DFT results

Compound & Symmetry & System & Theory & Remark & Result & expt. \\
\hline
ordered Cs$_{0.75}$Rb$_{0.25}$F & Pm$\bar{3}$m, No. 221 & - & PBEsol & - & ρ 4.562 g/cm^3; ⟨d$_{NN}$⟩ 2.943 Å; a-axis lattice constant 5.886 Å; average nearest-neighbor distance around Cs (CN = 6) 2.943 Å; average nearest-neighbor distance around Rb (CN = 6) 2.943 Å & - \\
ordered In$_{0.5}$Ga$_{0.5}$P & R$\bar{3}$m, No. 166 & - & WC & - & DOS within ~0.2 eV of E$_{F}$ 0.536 states/eV per atom; average Fermi velocity 7.069 10⁵ m/s & - \\
Ga$_{2}$AlN$_{2}$P & P3m1, No. 156 & $\mathrm{C_{N}}$ (site 4 of 4), 1-in-12 replacement & r²SCAN & - & DOS within ~0.4 eV of E$_{F}$ 0.057 states/eV per atom & - \\
PrPd₂Al₃ & No. 191 & - & r²SCAN & 4f moments left out & net magnetic moment μ 0.00 Bohr magnetons per atom & - \\
ordered Mg$_{0.75}$Cd$_{0.25}$ & - & film with its surfaces parallel to the (0001) planes, thickness ≈ 10 Å, Pb substituted for the outermost Cd & PBE & - & ⟨d$_{NN}$⟩ 3.117 Å; vertical height h between the lowest and highest atoms 7.823 Å; first-neighbor distance from a substitutional site to the film's host atoms 3.150 Å & - \\
NaLaO$_{2}$ & R$\bar{3}$m, No. 166 & - & HSE06 & - & computed lowest direct bandgap 5.86 eV & - \\
GaOF & Pnma, No. 62 & - & r2SCAN+D4 & - & net magnetic moment μ 0.00 Bohr magnetons per atom & - \\
ReTe$_{2}$ & Pa$\bar{3}$, No. 205 & $\mathrm{Bi_{Te}}$, x_Bi = 6.25% & PBEsol & - & DOS within ~0.4 eV of E$_{F}$ 1.009 states/eV per atom & - \\
ordered Zr$_{0.5}$Ti$_{0.5}$Ge(11$\bar{2}$0) & R$\bar{3}$m, No. 166 & 5.7 Å thin film & revPBE & - & DOS within ~0.2 eV of E$_{F}$ 0.770 states/eV per atom & - \\
O3-NaRhO$_{2}$ & R$\bar{3}$m, No. 166 & +1% (11$\bar{2}$0) biaxial strain & PBEsol & - & c-axis length 15.43 Å; ρ 5.999 g/cm^3; ⟨d$_{NN}$⟩ 2.145 Å; shortest Rh–neighbor distance in the first coordination shell 2.065 Å; d$_{max}$ from Rh to its first coordination shell 2.073 Å; strain perpendicular to the (11$\bar{2}$0) plane -0.592 % & unstrained NaRhO2 (R-3m): a = 3.097, c = 15.527 Å (diffraction) \\
LiC & Immm, No. 71 & -0.8% (001) biaxial strain & PBE0 & - & computed direct band gap 5.241 eV & - \\
HgZn$_{2}$S$_{3}$ & P3m1, No. 156 & - & PBEsol & - & E$_{form}$ -0.57 eV per atom & - \\